{"compound": "TiP2O6F2", "space_group": "#164", "system": "under biaxial strain of -1.5% in the (0001) plane", "method": "SevenNet-l3i5+D3(BJ) (machine-learned potential)", "minimum optical phonon frequency ω_min at the Γ point (imaginary modes negative) [1/cm]": -90.82}
{"compound": "CaCuF4", "space_group": "P21/c", "method": "SevenNet-l3i5 (machine-learned potential)", "minimum optical phonon frequency ω_min at the Γ point (imaginary modes negative) [1/cm]": 43.94}
{"compound": "ordered GaP0.2As0.6Sb0.2", "space_group": "#160", "system": "+2.25% uniaxial deformation along [11-20]", "method": "DFT-r2SCAN", "minimum optical phonon frequency ω_min at the Γ point (imaginary modes negative) [1/cm]": 40.80}
{"compound": "ordered Sn0.5Si0.25Ge0.25O2", "space_group": "#119", "method": "SevenNet-l3i5+D3(BJ) (machine-learned potential)", "minimum optical phonon frequency ω_min at the Γ point (imaginary modes negative) [1/cm]": 112.8}
{"compound": "CoNiCu8", "space_group": "#10", "method": "DFT-PBEsol", "minimum optical phonon frequency ω_min at the Γ point (imaginary modes negative) [1/cm]": 71.80}
{"compound": "RbScTe2", "space_group": "R-3m", "method": "DFT-PBEsol", "minimum optical phonon frequency ω_min at the Γ point (imaginary modes negative) [1/cm]": 67.69}
{"compound": "PbSi3", "space_group": "C2/m", "method": "PET-OMat-S (machine-learned potential)", "minimum optical phonon frequency ω_min at the Γ point (imaginary modes negative) [1/cm]": 31.73}
{"compound": "Ti3Mg2", "space_group": "#166", "method": "MACE-MPA-0 (machine-learned potential)", "minimum optical phonon frequency ω_min at the Γ point (imaginary modes negative) [1/cm]": 117.3}
{"compound": "Zr5Ir", "space_group": "Cmmm", "system": "on the lattice of Nb5Ir", "method": "DFT-r2SCAN", "minimum optical phonon frequency ω_min at the Γ point (imaginary modes negative) [1/cm]": 127.8}
{"compound": "ordered Hf0.5ZrTi0.5N", "space_group": "#38", "method": "SevenNet-0 (machine-learned potential)", "minimum optical phonon frequency ω_min at the Γ point (imaginary modes negative) [1/cm]": -38.33}
{"compound": "ZrPtO4", "space_group": "#109", "system": "at the lattice parameters of TiPtO4", "method": "DFT-r2SCAN", "minimum optical phonon frequency ω_min at the Γ point (imaginary modes negative) [1/cm]": -150.1}
{"compound": "ordered Rb0.5Na0.5CaP", "space_group": "#99", "method": "DFT-PBEsol", "minimum optical phonon frequency ω_min at the Γ point (imaginary modes negative) [1/cm]": 23.20}
{"compound": "In6Al2O", "space_group": "Fm-3m", "system": "on the lattice of Sc6Al2O", "method": "SevenNet-0 (machine-learned potential)", "minimum optical phonon frequency ω_min at the Γ point (imaginary modes negative) [1/cm]": -27.98}
{"compound": "Ga2CS", "space_group": "#122", "system": "at the lattice parameters of Al2CS", "method": "DFT-r2SCAN", "minimum optical phonon frequency ω_min at the Γ point (imaginary modes negative) [1/cm]": 118.0, "mean high-frequency relative permittivity": 7.158, "isotropically averaged refractive index n(λ → ∞)": 2.675}
{"compound": "CuHgGaTe3", "space_group": "#8", "method": "DFT-r2SCAN", "minimum optical phonon frequency ω_min at the Γ point (imaginary modes negative) [1/cm]": 29.06, "direction-averaged lattice contribution to the thermal conductivity at room temperature [W m⁻¹ K⁻¹]": 2.353, "Tr(κL)/3 at room temperature with zero isotopic mass variance [W m⁻¹ K⁻¹]": 2.368}
{"compound": "RbAgCl2", "space_group": "#129", "method": "DFT-r2SCAN", "minimum optical phonon frequency ω_min at the Γ point (imaginary modes negative) [1/cm]": 28.95}
{"compound": "aluminum monosulfide", "space_group": "#194", "system": "external pressure of 6 GPa", "method": "PET-OMAD-S+D3(BJ) (machine-learned potential)", "minimum optical phonon frequency ω_min at the Γ point (imaginary modes negative) [1/cm]": 62.20}
{"compound": "CaRhO6Cl", "space_group": "#149", "method": "DFT-r2SCAN", "minimum optical phonon frequency ω_min at the Γ point (imaginary modes negative) [1/cm]": 185.7}
{"compound": "ordered Mg0.25Hg0.75S0.5Te0.5", "space_group": "#160", "system": "under biaxial strain of -1% in the (0001) plane", "method": "DFT-PBEsol", "minimum optical phonon frequency ω_min at the Γ point (imaginary modes negative) [1/cm]": 16.90}
{"compound": "TiNiCuSi2", "space_group": "#119", "method": "DFT-PBEsol", "minimum optical phonon frequency ω_min at the Γ point (imaginary modes negative) [1/cm]": 165.4, "phonon-limited basal-plane resistivity at room temperature [μΩ cm]": 16.11, "phonon resistivity ρph parallel to c at room temperature [μΩ cm]": 17.52, "electron-phonon interaction constant lambda": 0.241, "electron mean free path at room temperature [nm]": 8.632}
{"compound": "W2IrNi", "space_group": "#25", "system": "+3% strain along [100], no Poisson relaxation", "method": "DFT-PBEsol", "minimum optical phonon frequency ω_min at the Γ point (imaginary modes negative) [1/cm]": 90.50}
{"compound": "red lead", "space_group": "#55", "system": "(100) plane strained biaxially by +1.5%, remaining dimensions unchanged", "method": "DFT-r2SCAN", "minimum optical phonon frequency ω_min at the Γ point (imaginary modes negative) [1/cm]": 30.53, "mean high-frequency relative permittivity": 5.818, "isotropically averaged refractive index n(λ → ∞)": 2.412, "lab value": "unstrained Pb3O4 (P42/mbc): refractive index 2.42 (at 671 nm, mineralogical index in lithium light)"}
{"compound": "ordered Mg0.5Hg0.25Zn0.25Se", "space_group": "#160", "method": "PET-MAD-S 1.6 (machine-learned potential)", "minimum optical phonon frequency ω_min at the Γ point (imaginary modes negative) [1/cm]": 23.69, "direction-averaged lattice contribution to the thermal conductivity at room temperature [W m⁻¹ K⁻¹]": 2.316, "lattice thermal conductivity perpendicular to the c axis at room temperature [W m⁻¹ K⁻¹]": 3.112, "lattice contribution to the c-axis thermal conductivity at room temperature [W m⁻¹ K⁻¹]": 0.724, "Tr(κL)/3 at room temperature with zero isotopic mass variance [W m⁻¹ K⁻¹]": 2.387}
{"compound": "TiRhAg2", "space_group": "I4/mmm", "system": "at 1.5 GPa", "method": "DFT-PBEsol", "minimum optical phonon frequency ω_min at the Γ point (imaginary modes negative) [1/cm]": 84.95}
{"compound": "β1-trinickel silicide", "system": "under +4.5% shear between [110] and [001]", "method": "DFT-r2SCAN", "minimum optical phonon frequency ω_min at the Γ point (imaginary modes negative) [1/cm]": 200.5}
{"compound": "chromium monocarbide", "space_group": "#225", "system": "under biaxial strain of -3% in the (001) plane", "method": "DFT-PBEsol", "minimum optical phonon frequency ω_min at the Γ point (imaginary modes negative) [1/cm]": 413.4}
{"compound": "scandium aluminate", "space_group": "#11", "system": "under biaxial strain of -3% in the (100) plane", "method": "DFT-r2SCAN", "minimum optical phonon frequency ω_min at the Γ point (imaginary modes negative) [1/cm]": 118.4, "mean high-frequency relative permittivity": 3.326, "isotropically averaged refractive index n(λ → ∞)": 1.824}
{"compound": "MnFe2Pd", "space_group": "I4/mmm", "method": "MACE-MPA-0 (machine-learned potential)", "remark": "not the ground state; doubtful: it relaxed to a cell whose proportions differ from the given one's by over 8%", "minimum optical phonon frequency ω_min at the Γ point (imaginary modes negative) [1/cm]": 151.8}
{"compound": "ordered Sn0.5Ge0.5S0.25Te0.75", "space_group": "#160", "method": "DFT-PBEsol", "minimum optical phonon frequency ω_min at the Γ point (imaginary modes negative) [1/cm]": 42.98, "direction-averaged lattice contribution to the thermal conductivity at room temperature [W m⁻¹ K⁻¹]": 1.048, "lattice thermal conductivity perpendicular to the c axis at room temperature [W m⁻¹ K⁻¹]": 1.131, "lattice contribution to the c-axis thermal conductivity at room temperature [W m⁻¹ K⁻¹]": 0.881, "Tr(κL)/3 at room temperature with zero isotopic mass variance [W m⁻¹ K⁻¹]": 1.052}
{"compound": "HfTeH2", "space_group": "R3m", "method": "DFT-PBEsol", "minimum optical phonon frequency ω_min at the Γ point (imaginary modes negative) [1/cm]": 139.1}
{"compound": "RuAgGaAl", "space_group": "F-43m", "method": "DFT-HSE06", "minimum optical phonon frequency ω_min at the Γ point (imaginary modes negative) [1/cm]": 113.9}
{"compound": "TlCdFBr2", "space_group": "#11", "method": "r2SCAN+rVV10", "minimum optical phonon frequency ω_min at the Γ point (imaginary modes negative) [1/cm]": 36.15}